Crystal, Symmetry, Case, Functional, Remark, Result, lab value
cubic ordered MgTe0.25Se0.75, No. 221, -1% isotropic strain within the (111) plane, PBEsol+D3(BJ)-ATM, -, E_strained − E_unstrained 1.742 meV/atom; ⟨σ∥⟩ (tension positive) -1.358 GPa, -
monoclinic CKN, No. 12, -, "r²SCAN, harmonic", -, lowest zone-center optical phonon frequency from r2SCAN (imaginary modes shown as negative) -86 cm^-1; r2SCAN frequency of the highest-lying Γ phonon before the LO-TO correction 2195 cm^-1; DFT (r2SCAN) frequency of the lowest-lying period-doubling lattice mode (imaginary taken as negative) -107 cm^-1; most negative vibrational frequency with the r2SCAN meta-GGA (0 if all frequencies are real) -107 cm^-1; highest phonon frequency calculated with r2SCAN 2276 cm^-1, -
ScCrRu4Ga2, P4/mmm, -, r²SCAN, -, density of states at the Fermi level 0.65 per eV per atom, -
tetragonal Pt4Rh4Sb, No. 139, -, r²SCAN, -, Fermi-level DOS including spin-orbit effects 0.98 per eV per atom, -
orthorhombic HfPV, No. 62, -, r²SCAN, -, L* (CIELAB colour) 77; a* -1; color parameter b* 3; chroma in the CIE L*a*b* colour space 3, -
FeSb2, Pnnm, -, PBEsol, -, calculated band-gap energy 0.00 eV, "band gap = 0.03 eV (orthorhombic marcasite-type, single crystal, 10 K, infrared reflectivity)"
ZnSnAs2, R3m, electrons, r²SCAN with spin–orbit coupling, "The undoped crystal's own electrons and holes change the coefficient by 10 μV/K or more up to 10¹⁹ per cm³ at 300 K, up to 10²⁰ at 600 K and up to 10²⁰ at 900 K, and the second set's often at heavier doping and lower temperature too. Those values hang on the gap, and on giving electrons and holes the same relaxation time. r2SCAN usually makes a gap too narrow. HSE06 gives these bands a gap of 0.04 eV", absolute Seebeck coefficient S(T = 900 K) at doping level N = 1e+18 cm⁻³ -93 μV K⁻¹; absolute Seebeck coefficient S(T = 900 K) at doping level N = 1e+19 cm⁻³ -104 μV K⁻¹; absolute Seebeck coefficient S(T = 900 K) at doping level N = 1e+20 cm⁻³ -153 μV K⁻¹; absolute Seebeck coefficient S(T = 900 K) at doping level N = 1e+21 cm⁻³ -71 μV K⁻¹, -
cubic diamond (C), -, substitutional P adjacent to interstitial H, HSE06, P_C–H_i(+2) is lower with its parts further apart, magnetic moment (q = +2) 0 μB, -
triclinic Br6HPa, No. 2, -, r²SCAN+rVV10, -, ⟨q_Bader⟩(Pa) 2.42 e; ⟨q_Bader⟩(H) 0.29 e; ⟨q_Bader⟩(Br) -0.45 e, -
monoclinic N2STe2Y4, No. 12, (20-1) facet, r²SCAN+rVV10, -, surface energy per unit area 0.88 J/m2, -
hexagonal GdHS, No. 187, (11-22) facet, r²SCAN, -, surface energy per unit area 1.11 J/m2, -
Mg2BN2Br, C2/c, -, PBEsol, -, average volume per atom 15.3 Å³/atom, -
tetragonal CuGe2PdSc, No. 119, -, PBEsol, -, minimum optical phonon frequency ω_min at the Γ point (imaginary modes negative) 92.43 cm^-1, -
triclinic AsSc4Se3Te, No. 1, atomic ordering with Cm symmetry, HSE06, -, DOS within ~0.4 eV of EF 0.282 states/eV per atom, -
monoclinic NiRhCm2O6, No. 14, -, r²SCAN+U, -, Ni-3d N(EF) per eV per Ni atom 0.075; Rh-4d N(EF) per eV per Rh atom 1.95; Cm-6d N(EF) in states per eV per Cm atom 0.056; Cm-5f N(EF) in states per eV per Cm atom 0.28; O-2p N(EF) per eV per O atom 0.30, -
rhombohedral HNbSTe, No. 160, -, r²SCAN+rVV10 shifted to the HSE06 gap, -, calculated energy difference ΔE (absorption onset minus band gap) 0.55 eV; absorption threshold for vertical transitions at α = 10 μm⁻¹ 2.68 eV; α at 589 nm (direct transitions only) 0.00 per μm; photovoltaic efficiency limit of a 0.5 μm film from direct optical transitions 12.8 %, -